With HSE06, we obtain for Sc2TiNbGe2 (P-4m2) a theoretical band gap of 0.00 eV. Calculations on a self-trapped hole (STH) in chalcopyrite Ga0.5Al0.5As with r²SCAN (remark: no self-trapped carrier was found) yield a trapping energy of 0.00 eV. With r²SCAN, we obtain for NaCoPtO4 (#74) a net moment of 0.00 μB per atom. With PBEsol, we obtain for Ga2Al2P3Sb (C2) an energy of formation of -0.36 eV per atom. With r²SCAN, we obtain for LiLa2ScS5 (#36) a quadrupole coupling size (Sc) of 16.8 MHz and a highest NQR line (Sc) of 3.52 MHz. Experiment gives unstrained Nb2O5 (orthorhombic T-phase, Pbam) a band gap of 3.42 eV (powder, UV-vis spectroscopy). With HISS, we obtain for N-Nb2O5 (#12) (+2% biaxial strain in the (001) plane, other dimensions held) a theoretical smallest direct gap of 4.259 eV, a hole mass (harmonic mean over directions) of 8.859 m_e, an energy relative to the unstrained cell of 16.29 meV/atom and a mean in-plane stress, positive in tension of 8.906 GPa. Calculations on Y6TiBi2 (P-62m) with r²SCAN+rVV10 yield an electrons per atom (filled shells, Y 4d) of 2.0, a band centre from the Fermi level (filled shells, Y 4d) of -1.30 eV, an electrons per atom (filled shells, Ti 3d) of 2.9, a band centre from the Fermi level (filled shells, Ti 3d) of -0.73 eV, an electrons per atom (filled shells, Bi 6s) of 1.6 and a band centre from the Fermi level (filled shells, Bi 6s) of -11.24 eV. With r²SCAN, we obtain for MgGaON (#29) an electronic permittivity of 4.03, an ionic permittivity of 3.82, a refractive index of 2.01, a birefringence of 0.111, a reflectance below the gap of 0.112 and an electronic polarisability of 5.62 Å³ per formula unit.